Crystal, Space group, System, Method, Remark, Result, expt.
orthorhombic SiSe2(110) grown on tetragonal Cu2ZnGeSe4(001), -, -, r2SCAN+rVV10 with HSE06 band edges, -, valence offset (film less substrate) -1.96 eV; conduction offset (film less substrate) -0.10 eV, -
CoFeV, I4mm, -, r2SCAN meta-GGA, -, energy of formation -0.10 eV per atom, -
"cubic Ar(110) grown on rhombohedral Al2O3(01-12), lattice match 3", -, -, r2SCAN+rVV10 with HSE06 band edges, -, valence offset (film less substrate) -3.20 eV; conduction offset (film less substrate) -0.986 eV, -
Zn2InGa9, I41/amd, -, r2SCAN meta-GGA, -, colour CIELAB (L*) 94; colour CIELAB (a*) 0.00; colour CIELAB (b*) 0.00; colour CIELAB (C*) 0.00, -
TlMnAuCl6, C2, -, r2SCAN+U+rVV10, -, theoretical band gap 0.91 eV, -
wurtzite GaP, -, -, r2SCAN meta-GGA, -, theoretical band gap 1.74 eV, "GaP (P63mc): band gap 2.19 eV (nanostructure, film, 10 K, photoluminescence excitation)"
thenardite-type Cd2SiO4, -, holes, HSE06 with spin–orbit coupling, -, Seebeck coefficient at 600 K (doping 1e+18 per cm³) 818 μV/K; Seebeck coefficient at 600 K (doping 1e+19 per cm³) 620 μV/K; Seebeck coefficient at 600 K (doping 1e+20 per cm³) 424 μV/K; Seebeck coefficient at 600 K (doping 1e+21 per cm³) 239 μV/K, -
Co3Yb2O8, C2, -, HSE06 hybrid DFT, -, sizes of the largest moments within atomic spheres (Yb) 0.99 μB; sizes of the largest moments within atomic spheres (Co) 0.94 μB, -
Pt3SrGe2, P63/mmc, -, r2SCAN meta-GGA, -, width of hyperbolic range 1.35 eV; mean interband ε2 from 800 to 2500 nm 16, -
Sc6Pd5Au, Cmmm, -, r2SCAN meta-GGA, -, plasma frequency 6.09 eV; rms Fermi velocity 6.42 ×10⁵ m/s; resistivity times mean free path 8.74 ×10⁻¹⁶ Ω m²; lowest plasma frequency 5.99 eV; highest plasma frequency 6.24 eV; resistivity times mean free path along best axis 8.38 ×10⁻¹⁶ Ω m², -
Ni4ZrMg, F-43m, -, r2SCAN meta-GGA, -, electron phonon coupling lambda 0.14; three lowest branches share of lambda 28 %; superconducting temperature 0.00 K; superconducting temperature anisotropic 0.00 K; Sommerfeld coefficient with phonon enhancement 6.8 mJ/(K² mol of formula units); states of both spins at Fermi level 0.42 per eV per atom, -
ordered Cd0.75Hg0.25O, Pmn21, "(110) face, slab thickness = 9.6 Å", HSE06 hybrid DFT, -, surface electron affinity 5.15 eV, -
cubic Rb2TiF6, Fm-3m, "(111) surface, ending in Rb over 3 F", r2SCAN meta-GGA, -, tensile surface stress averaged over directions 0.2 N/m, -
Ti2Pt2Cu2InAl, P-4m2, -, DFT (PBEsol), -, volume 14.8 Å³ per atom, -
NiRhYB2C, I-4m2, "neutral rhodium antisite on the nickel site, 30-atom supercell, elemental reference states", r2SCAN meta-GGA, -, defect formation energy -0.01 eV, -
BiU3O4, P4/mmm, -, r2SCAN+U, -, site moments (Bi) -0.17 μB; site moments (O) -0.04 μB, -
Ga2SrO4, P21/c, holes, r2SCAN with spin–orbit coupling, "The holes are so heavy that they may hop rather than move in bands, which the calculation assumes", highest power factor over relaxation time (300 K) 2.9 ×10¹⁰ W/(m K² s); highest power factor over relaxation time (600 K) 4.2 ×10¹⁰ W/(m K² s); highest power factor over relaxation time (900 K) 4.2 ×10¹⁰ W/(m K² s), -
La3CoO6, Cmc21, at 300 K, r2SCAN+U, -, lattice thermal conductivity (a) 2.5 W/(m K); lattice thermal conductivity (b) 2.2 W/(m K); lattice thermal conductivity (c) 3.7 W/(m K), -
L12 Pd3Fe, -, "iron-site ruthenium, 1/8 substitution", HSE06 hybrid DFT, doubtful: it includes the strain energy of another functional's geometry, substitution energy 1.31 eV, -
Ge2SeS, P21/m, -, r2SCAN+rVV10, -, layer thickness between outermost nuclei 2.60 Å; layer spacing in the crystal 5.36 Å; shortest contact between layers 3.29 Å, -
YMg8Zn4, I4/mmm, -, r2SCAN meta-GGA, -, plasma frequency 4.77 eV; rms Fermi velocity 7.55 ×10⁵ m/s; resistivity times mean free path 17.7 ×10⁻¹⁶ Ω m²; lowest plasma frequency 4.14 eV; highest plasma frequency 5.84 eV; resistivity times mean free path along best axis 12.9 ×10⁻¹⁶ Ω m², -
Au2Y3La2, C2/m, -, r2SCAN meta-GGA, -, elastic constant (C11) 79.3 GPa; elastic constant (C12) 37.1 GPa; elastic constant (C13) 41.5 GPa; elastic constant (C22) 75.5 GPa; elastic constant (C23) 35.3 GPa; elastic constant (C33) 74.7 GPa, -
ZnAu8, Immm, -, r2SCAN meta-GGA, -, field gradient Vzz (Zn) -0.36 ×10²¹ V/m²; field gradient's asymmetry (Zn) 0.27; quadrupole coupling size (Zn) 1.07 MHz; highest NQR line (Zn) 0.315 MHz, -
alpha-TiNI, Pmmn, -, r2SCAN+rVV10, -, mean phonon frequency (Ti) 262 cm-1; mean phonon frequency (N) 504 cm-1; mean phonon frequency (I) 93 cm-1, -